DFT results

At the a hybrid's calculation of manganese's light (HSE06 ΔSCF on r2SCAN+U's structure, scaled to measurement) level, SrMgF₄ (strontium magnesium tetrafluoride) (space group Cmc2₁) shows a luminescence energy of divalent manganese of 1.999 eV.

According to r2SCAN+rVV10, LiPF (space group P-3m1) has an effective mass of electrons in the (001) plane of 0.23 m₀.

According to MACE-MPA-0 (machine-learned potential), Hf₂ZrNbN₄ (space group Pmmm) has a softest optical mode frequency at q = 0 (negative if unstable) of 23.88 cm-1.

According to DFT (PBEsol), Fe₈Co₂GaSn (space group I4/mmm) has a softest optical mode frequency at q = 0 (negative if unstable) of 119.7 cm-1.

According to DFT (PBEsol), PbFCl-type gadolinium oxide chloride has a highest spin magnetic moment among all atomic sites of 6.780 Bohr magnetons.

According to HLE16, Li substituting for Na (site 2 of 2) in Na2CaSnBr6 (space group R3) (1 in 6) has a calculated widest band gap in the vicinity of the Fermi level of 4.158 eV and a calculated E_LUMO − E_HOMO of 4.158 eV.

At the HSE12 level, CsAuSe2 (space group P4/mbm) shows a calculated band gap of 2.1 eV.

According to r2SCAN+rVV10 with HSE06 band edges, a film of cubic MgSe (100) on rhombohedral RbHoS₂ (10-11) (remark: 4f levels left out) has a valence band step from RbHoS₂ to MgSe of 0.59 eV and a conduction band step from RbHoS₂ to MgSe of -0.03 eV.

According to r2SCAN shifted to the HSE06 gap, KTP-type NaTiO(PO₄) has a refractive index n along [100] at λ = 589 nm of 1.78, a real part of the refractive index for E ∥ b at 589 nm of 1.78 and a refractive index at 589 nm for light polarized along c of 1.85.

At the r2SCAN meta-GGA level, Mg₄Ag₂In₅ (space group P2/m) shows an average volume per atom of 22 A^3/atom.

At the r2SCAN+rVV10 level, CsTl₂SbO₄ (space group Pmn2₁) shows an electron occupation of the 5s subshell per antimony atom of 0.7, an occupied Sb 5s band center relative to the valence band maximum of -7.91 eV, an electron occupation of the 5p subshell per antimony atom of 1.2, an occupied Sb 5p band center relative to the valence band maximum of -4.47 eV, an electron occupation of the 2p subshell per oxygen atom of 5.0 and an occupied O 2p band center relative to the valence band maximum of -2.91 eV.

According to DFT (PBEsol), Sr₂AuBiO₆ (space group C2/m) (remark: without LO-TO splitting) has a maximum zone-center phonon frequency (no LO-TO splitting) of 664 cm-1.

At the M11 level, Rb₂NaLiSe₂ (space group P-4m2) (cell parameters taken from Cs₂NaLiSe₂) shows a calculated Eg (direct) of 7.052 eV.

At the MACE-MPA-0 (machine-learned potential) level, CsPN₂ (space group Fd-3m) shows an average volume per atom of 14 A^3/atom.

At the r2SCAN meta-GGA level, ErPdTl (space group P-62m) shows a compression modulus of 96 GPa.

At the r2SCAN+rVV10 level, amorphous Si₅₁H₄₉ (density 1.760 g/cm³) (remark: a learned potential made the glass; this method failed its lab check; its conductivities tend to be low) shows an Allen–Feldman thermal conductivity κAF at 300 K of 0.445 W/mK and a thermal diffusivity α at 300 K of 0.259 mm²/s.

According to r2SCAN+SOC, AgScHfS₄ (space group Imma) (remark: The undoped crystal's own electrons and holes change the coefficient by 10 μV/K or more up to 10¹⁸ per cm³ at 900 K, and the second set's often at heavier doping and lower temperature too. Those values hang on the gap, and on giving electrons and holes the same relaxation time. r2SCAN usually makes a gap too narrow. HSE06 gives these bands a gap of 1.55 eV) has an undoped electrical conductivity over relaxation time along the a axis at 600 K of 0.00047 ×10¹⁸ per Ω m s, an undoped electrical conductivity over relaxation time along the a axis at 900 K of 0.022 ×10¹⁸ per Ω m s, an intrinsic electrical conductivity in the b direction divided by the relaxation time at 600 K of 0.00029 ×10¹⁸ per Ω m s, an intrinsic electrical conductivity in the b direction divided by the relaxation time at 900 K of 0.015 ×10¹⁸ per Ω m s, an intrinsic electrical conductivity in the c direction divided by the relaxation time at 600 K of 0.00025 ×10¹⁸ per Ω m s and an intrinsic electrical conductivity in the c direction divided by the relaxation time at 900 K of 0.013 ×10¹⁸ per Ω m s.

According to r2SCAN meta-GGA, BaCuO2 (space group P3121) has an average volume per atom of 16 A^3/atom.

According to r2SCAN meta-GGA, the point defect V_Se⁰ in SrCuSeF (space group P4/nmm) (Se-rich limit) has a formation energy without structural relaxation of 3.72 eV and a change in net magnetic moment of 0.0 Bohr magnetons.

At the r2SCAN meta-GGA level, Ir₂HfGa (space group P4/mmm) shows an absorption cross section per unit volume of a small sphere in water from 400 to 700 nm of 9.8 μm²/μm³ and an absorption cross section per unit volume of a small sphere in water from 700 to 1350 nm of 4.5 μm²/μm³.

According to r2SCAN meta-GGA, Ca₂LaZn₃ (space group Cmmm) has a calculated band gap of 0.0 eV.

According to phonons at Γ and the response to a field (r2SCAN+rVV10), GeSbS (space group Pnna) (temperature: 600, bands: hse06, carriers: electrons, doping: 19) has a static relative permittivity supplied to AMSET of 11.6 and an effective polar-optical-phonon (POP) energy of 18 meV.

At the r2SCAN meta-GGA level, In₅Sn (space group C2/m) shows a CIE L* of 94, a colour parameter a* of 0.00, a b* coordinate in CIELAB colour space of -1 and a CIELAB chroma C* of 1.

According to AM05, Li₂B₄O₇ (dilithium tetraborate) (space group I4₁cd) has a compression modulus of 38 GPa.

According to r2SCAN+D3(BJ), WTiMo₂S₈ (space group P-6m2) has a density of electronic states g(E) within roughly 0.4 eV on either side of the Fermi level of 0.140 states/eV per atom.

At the DFT-LDA level, wurtzite CdTe (space group P63mc) (-0.5% uniaxial strain along [0001]) shows a strain energy Es of 0.295 meV per atom and a longitudinal stress in uniaxial tension (+) or compression (−) of -0.299 GPa.

At the r2SCAN meta-GGA level, Ca4In3 (space group R-3) shows a first-neighbor distance r(Ca–In) of 3.17 Å and a nearest-neighbour spacing d(Ca–Ca) of 3.34 Å.

According to HSE06 hybrid DFT, Ba₂AlTaO₆ (barium aluminum tantalate) (space group Fm-3m) has a calculated band gap of 5.2 eV.

At the DFT (PBEsol) level, a (11-20) slab of Cu₆InSn (space group P-6m2) (13.6 Å slab) shows a density of electronic states g(E) within roughly 0.2 eV on either side of the Fermi level of 0.346 states/eV per atom.

At the r2SCAN with HSE06 band edges level, the point defect V_Zr in Hf₇ZrO₁₆ (space group P-1) (remark: further charges may be stable) shows a ZPL energy for electron capture by the -3 charge state of 3.59 eV, a reorganisation energy λ for electron capture by a centre of charge -3 of 1.51 eV, a mean phonon energy ħω for electron capture at q = -3 of 56 meV, a Huang–Rhys factor S (lower bound, electron capture, q = -3) of 26.8, a classical energy barrier to non-radiative electron capture by the defect in charge state -3 of 0.72 eV and a PL band maximum ħω_max for radiative capture of a CBM electron in charge state -3 of 2.08 eV.

According to r2SCAN+rVV10, KCa₂PuBr₈ (space group P2/m) has an electron effective mass for density of states calculations of 13 m₀, an effective density of states in the conduction band at 300 K of 1.1e+21 per cm³, an energy separation to the next conduction band of the same spin of 0.03 eV, a spin splitting between the conduction band edges of 1.67 eV, a hole DOS effective mass of 19 m₀ and an effective valence band density of states (300 K) of 2.1e+21 per cm³.

At the r2SCAN meta-GGA level, La₂AgAl (space group P4/mmm) shows an average volume per atom of 28 A^3/atom.